First-principles data

## RuLa6Br10 [P-1]
HSE06 hybrid DFT results
calculated least direct gap: 0.82 eV
calculated band gap with spin-orbit coupling: 0.74 eV

## CoPS (cobalt phosphosulphide) [Pmn21]
r2SCAN meta-GGA results
bulk over shear modulus: 1.25
longitudinal sound speed: 8.08 km/s
transverse sound speed: 5.03 km/s
mean sound speed: 5.54 km/s
Debye temperature: 694 K
minimum lattice thermal conductivity: 1.8 W/(m K)

## TeO2 (tellurium(IV) oxide) [C2/c], tin on the tellurium site (SnTe)
r2SCAN+rVV10 with HSE06 band edges results
remark: further charges may be stable
zero phonon line (electron capture at charge 0): 1.96 eV
relaxation energy (electron capture at charge 0): 1.29 eV
mean phonon energy (electron capture at charge 0): 41 meV
lower bound on the Huang Rhys factor (electron capture at charge 0): 31.0
classical barrier to nonradiative capture (electron capture at charge 0): 0.09 eV
emission peak if radiative (electron capture at charge 0): 0.67 eV

## CsMg4PAs2 [P4/mmm], at 1.5 GPa
vdW-DF-cx results
remark: without LO-TO splitting
highest zone-center phonon frequency: 327 cm⁻¹

## VTe2 (vanadium(IV) telluride) [R3m]
r2SCAN+rVV10 results
calculated band gap: 0.00 eV

## tetragonal NbPd3(112) on orthorhombic ScAlN2(010) [wurtzite (10-10)]
r2SCAN+rVV10 results
shortest distance across: 2.02 Å
interface dipole: 2.75 eV

## C13H10N2O6 [P-1]
r2SCAN+rVV10 results
energy above hull: 415 meV/atom
cohesive energy: 5.05 eV/atom
density: 1.65 g/cm³

## RuLi2Br6 [P-31m], sheet, layer count 1
r2SCAN+D3(BJ) results
remark: doubtful: the run may have ended in a false, metastable or unconverged electronic or spin state
cleavage energy: 0.21 J/m²

## Zn4Au3PtLa2 [P-4m2]
r2SCAN meta-GGA results
states at the Fermi level: 0.57 per eV per atom

## Ga4PBi3 [R3m]
DFT (PBEsol) results
volume: 28.6 Å³ per atom

## Mn3GdRa4O12 [R-3m]
r2SCAN+U results
volume: 14.6 Å³ per atom

## MgGaTi(PO4)3 [R3c]
r2SCAN+U results
shear modulus: 68 GPa
Young's modulus: 176 GPa

## Mo6SnSe8 [R-3], (10-11) face, Se-terminated, with MoSe beneath
r2SCAN meta-GGA results
work function: 5.29 eV

## Si (elemental silicon) [Ia-3], uniaxial [001] strain of -1.5%
SG4 results
energy relative to the unstrained cell: 2.178 meV/atom
uniaxial stress, positive in tension: -2.469 GPa

## ZnGa4Al [C2/c]
r2SCAN meta-GGA results
electrons per atom (filled shells, Al 3p): 2.1
band centre from the Fermi level (filled shells, Al 3p): -4.66 eV

## ZnPd6Mg5 [Immm]
r2SCAN meta-GGA results
states at the Fermi level per eV per atom of its element (Pd 4d): 0.23
states at the Fermi level per eV per atom of its element (Zn 3d): 0.006

## AlGaZnNi [F-43m]
SevenNet-l3i5 (machine-learned potential) results
remark: without LO-TO splitting
highest zone-center phonon frequency: 250 cm⁻¹

## Cr4GeS8 [F-43m]
r2SCAN meta-GGA results
remark: without LO-TO splitting
highest zone-center phonon frequency: 395 cm⁻¹

## CuAg2F5 [Pbam]
r2SCAN meta-GGA results
volume: 12.2 Å³ per atom

## TiWIr6 [P-6m2]
r2SCAN meta-GGA results
field gradient Vzz (Ti): -1.45 ×10²¹ V/m²
field gradient's asymmetry (Ti): 0.00
quadrupole coupling size (Ti): 8.63 MHz
highest NQR line (Ti): 1.85 MHz
field gradient Vzz (W): -6.67 ×10²¹ V/m²
field gradient's asymmetry (W): 0.00

## VCrPt2 [P4/mmm], 1 + 1 superlattice
optB86b-vdW results
density of states within about 0.4 eV of the Fermi level: 1.072 states/eV per atom
spin polarisation near the Fermi level: 15.44 %
largest spin moment on one atom: 0.590 μB

## Ruddlesden-Popper Al2Gd2SrO7
r2SCAN meta-GGA results
bulk modulus: 188 GPa
expt.: bulk modulus 174.5 GPa (polycrystal, sound velocity)

## AuAgSe4 [P2/c], at T = 300 K
r2SCAN meta-GGA results
cubic forces at classical thermal displacements percent of harmonic: 20
four phonon percent of heat carrying phonons scattering: 15
tunnelling percent of conductivity: 7

## ZrNbO4F [P2221]
r2SCAN shifted to the HSE06 gap results
refractive index at 589 nm (along a): 2.00
refractive index at 589 nm (along b): 2.14
refractive index at 589 nm (along c): 2.03

## Al4AsSb3 [P-4m2], uniaxial [100] strain of -1%
r2SCAN meta-GGA results
lowest optical phonon at the zone centre (negative if imaginary): 62.85 cm⁻¹
mean lattice thermal conductivity at 300 K: 40.48 W/(m K)
lattice thermal conductivity across the c axis at 300 K: 43.56 W/(m K)
lattice thermal conductivity along the c axis at 300 K: 34.34 W/(m K)
mean lattice thermal conductivity at 300 K with a single isotope of each element: 41.73 W/(m K)

## Ir3Rb2CsSe6 [Cm]
r2SCAN meta-GGA results
remark: doubtful
hole mass (harmonic mean over directions): 0.894 m_e

## Rb3Se2S [P-62m]
r2SCAN+rVV10 shifted to the HSE06 gap results
refractive index at 589 nm (across c): 1.81
refractive index at 589 nm (along c): 2.15

## ZnSb2F12 (zinc hexafluoroantimonate) [P-1], (011) face, F-terminated, with F and F beneath, from the bulk band edges
HSE06 hybrid DFT results
surface electron affinity: 6.11 eV

## Cd3(BO3)2 (cadmium orthoborate) [P-1]
r2SCAN shifted to the HSE06 gap results
refractive index at long wavelengths: 1.80
electronic permittivity: 3.24
refractive index at 589 nm: 1.83
birefringence at long wavelengths: 0.083
birefringence at 589 nm: 0.091
Abbe number: 40

## Ga2SrTe4 [Cccm], electrons
HSE06+SOC results
Seebeck coefficient at 900 K (doping 1e+18 per cm³): -434 μV/K
Seebeck coefficient at 900 K (doping 1e+19 per cm³): -258 μV/K
Seebeck coefficient at 900 K (doping 1e+20 per cm³): -98 μV/K

## C16H14N2O3 [P-1]
r2SCAN+rVV10 results
electron density of states mass: 17 m_e
effective density of conduction states at 300 K: 1.7e+21 per cm³
distance to the next conduction band: 0.07 eV
hole mass: 13 m_e
hole density of states mass: 15 m_e
effective density of valence states at 300 K: 1.5e+21 per cm³

## InTl3Br4 [I4/mmm]
r2SCAN+rVV10 results
electrons per atom (filled shells, Tl 6s): 2.0
band centre from the valence band top (filled shells, Tl 6s): -4.63 eV
electrons per atom (filled shells, Tl 6p): 0.8
electrons per atom (filled shells, In 5s): 1.9
band centre from the valence band top (filled shells, In 5s): -2.97 eV
electrons per atom (filled shells, In 5p): 0.8